Ba₃In₄Sn₄ (Immm) by r2SCAN meta-GGA → free-carrier plasma energy without interband screening 3.53 eV, minimum unscreened plasma energy over polarizations 3.00 eV, lowest volume plasmon energy Ep 10.50 eV, −ε′/ε″ (633 nm) 0.10, absorptance averaged over the solar spectrum in the opaque limit 40 %, T_vis of a 10 nm film 22 %
CrPTeS₃ (C2/m) by r2SCAN+rVV10 → second-order elastic constant C44 12.4 GPa, second-order elastic constant C55 7.7 GPa, second-order elastic constant C66 38.8 GPa, second-order elastic constant C15 3.7 GPa, second-order elastic constant C25 -3.7 GPa, second-order elastic constant C35 0.8 GPa
film of a-B₀.₈Si₀.₂O₁.₆ on 4H-SiC by r2SCAN with hybrid band edges (remark: a learned potential made the glass; this method failed a lab check: barrier for electrons) → ΔEc (barrier for electrons) 3.754 eV
Co₅NiCu₂ (Pmm2), neutral missing Ni atom, 32-atom cell, from the pure elements by r2SCAN+rVV10 (remark: doubtful: it includes the strain energy of another functional's geometry) → energy of formation 1.78 eV
Mn₂RhCu₄ (Cmmm) by r2SCAN meta-GGA → compression modulus 150 GPa
FrHg₅Cl₁₁ (C2/m) by r2SCAN+rVV10 → E above hull 0.0 meV/atom, density 5.62 g cm⁻³, E_form (SOC) -1.032 eV/atom
Li2SnGeBr6 (R3) by DFT (PBEsol) → lowest optical phonon frequency at Γ (imaginary shown as negative) 46.97 cm-1, ε∞ (isotropic average) 5.106, directionally averaged long-wavelength refractive index 2.260
a-Al₂₁.₃Hf₁₆.₁O₅₉.₅N₃.₁ by r2SCAN+rVV10 (remark: a learned potential made the glass) → density 6.463 g cm⁻³, modulus of elasticity 163.388 GPa, average cation coordination 5.444, average bond length 1.969 angstrom, formation energy per atom (E_form) -3.339 eV/atom
LiMgB₃ (R-3m) by r2SCAN meta-GGA → shear modulus 49 GPa, modulus of elasticity 116 GPa
boron thiophosphate (I222) by r2SCAN+rVV10 → average volume per atom 21.6 Å3/atom [expt.: volume = 22.15 Å³/atom (diffraction)]
Zr2InN (P63/mmc), (10-10) surface, ending in Zr2In over Zr2In by r2SCAN meta-GGA → electron work function 3.70 eV
MgHfIr₂ (P4/mmm) by r2SCAN meta-GGA → imaginary part of the dielectric constant due to interband transitions at 0.5 eV 60, imaginary part of the dielectric constant due to interband transitions at 0.75 eV 41, imaginary part of the dielectric constant due to interband transitions at 1 eV 35, imaginary part of the dielectric constant due to interband transitions at 1.25 eV 32, imaginary part of the dielectric constant due to interband transitions at 1.5 eV 31, imaginary part of the dielectric constant due to interband transitions at 2 eV 23
hafnium nitride (P-62m) by r2SCAN meta-GGA → lowest optical phonon frequency at Γ (imaginary shown as negative) 100.4 cm-1
NdPt₂B (P6₂22) by r2SCAN meta-GGA → shear modulus 46.0 GPa, modulus of elasticity 126 GPa, Poisson's ratio 0.36, density 13.2 g cm⁻³, K 153 GPa, Ranganathan–Ostoja-Starzewski anisotropy index 0.05
Mn₆NiPt (P4/mmm) by r2SCAN with spin–orbit coupling → spin magnetization 0.84 T
europium fluorochloride (P4/nmm), at 300 K by r2SCAN meta-GGA → κph 3.0 W/m-K, isotopically pure κph 3.0 W/m-K, lattice thermal conductivity at a grain size of 100 nm 2.3 W/m-K, phononic thermal diffusivity 1.5 mm²/s, CV 2.00 MJ/(m³ K), anharmonic linewidth/frequency (heat-capacity-weighted, %) 2.6
Cr₈Ir (I4/mmm), -1.5% uniaxial strain along [001] by DFT (PBEsol) → computed band-gap energy 0.00 eV
alpha-molybdenum disilicide by DFT (PBEsol) → elastic stiffness coefficient c33 525 GPa, elastic stiffness coefficient c44 206 GPa, elastic stiffness coefficient c66 202 GPa [expt.: C33 = 514 GPa (C11b, single crystal, 0 K values), C44 = 204.2 GPa, C66 = 193.6 GPa]
BeCu2Br4 (I-42m), (100) surface, 14.0 Å film by r2SCAN meta-GGA → surface ionization potential (IP) 5.78 eV
Ba₆Rh₂As (C2/m) by r2SCAN+rVV10 → density of states at the Fermi level 0.49 per eV per atom
Sc₂BC₂F (Pnma) by r2SCAN meta-GGA → density 3.27 g cm⁻³, energy above the lowest-energy combination of other phases 127 meV/atom, crystal binding energy relative to isolated atoms 6.41 eV/atom
amorphous B₁₀Co₄₀Fe₅₀ alloy by r2SCAN meta-GGA (remark: a learned potential made the glass; some cells are partly ordered) → density 7.96 g cm⁻³
BaPtZn₂ (R3m) by r2SCAN meta-GGA → bare plasma frequency ωpl 4.73 eV, rms Fermi velocity ⟨v_F²⟩^(1/2) 6.09 ×10⁵ m/s, electrical resistivity times electron MFP 14.9 ×10⁻¹⁶ Ω m², lowest free-carrier plasma energy 3.27 eV, plasma frequency along the direction where it is highest 5.31 eV, best-axis ρλ 12.8 ×10⁻¹⁶ Ω m²
Sr0.75Ba0.25WO4 (I41/a), random alloy by r2SCAN meta-GGA → mean Sr–O NN distance 2.62 angstrom, mean Ba–O NN distance 2.72 angstrom
Na2PrAsSeS3 (P21), (11-3) surface by r2SCAN+rVV10 → specific surface energy 0.44 J m⁻²
Ba₂CoPtO₆ (P-3m1) by r2SCAN+U → dNN(Co–O) 1.90 angstrom, dNN(Pt–O) 2.02 angstrom, dNN(Ba–O) 2.86 angstrom
lithiotantite (LiTa₃O₈), electrons by HSE06 with spin–orbit coupling → (PF/τ)_max (300 K) 5.5 ×10¹⁰ W/(m K² s), (PF/τ)_max (600 K) 8.7 ×10¹⁰ W/(m K² s), (PF/τ)_max (900 K) 10 ×10¹⁰ W/(m K² s)
Ba₂Ag₃AuIn₄ (P-4m2) by r2SCAN meta-GGA → bare plasma frequency ωpl 4.29 eV, rms Fermi velocity ⟨v_F²⟩^(1/2) 5.91 ×10⁵ m/s, electrical resistivity times electron MFP 16.6 ×10⁻¹⁶ Ω m², lowest free-carrier plasma energy 2.55 eV, plasma frequency along the direction where it is highest 4.94 eV, best-axis ρλ 12.5 ×10⁻¹⁶ Ω m²
HfCu₉In₂ (R-3m) by r2SCAN meta-GGA → volume-normalized absorption cross section of a small nanosphere in water (400–700 nm) 17 μm²/μm³, volume-normalized absorption cross section of a small nanosphere in water (700–1350 nm) 3.2 μm²/μm³
ZnBe₂Te₃ (P6₃mc) by r2SCAN meta-GGA → computed Eg^dir 2.70 eV
Mg₂Ir₂AgZn₅ (P4/mbm) by r2SCAN meta-GGA → energy width ΔE of the hyperbolic window 0.00 eV, mean interband ε″ (800–2500 nm) 53
Fe3Pt3Cu2 (Immm) by r2SCAN meta-GGA → copper electric field gradient (Vzz) 0.79 ×10²¹ V/m², (Vxx − Vyy)/Vzz at the Cu site 0.94, modulus of the copper nuclear quadrupole coupling e²Qq/h 4.21 MHz, Cu NQR frequency ν_NQR (highest line) 2.40 MHz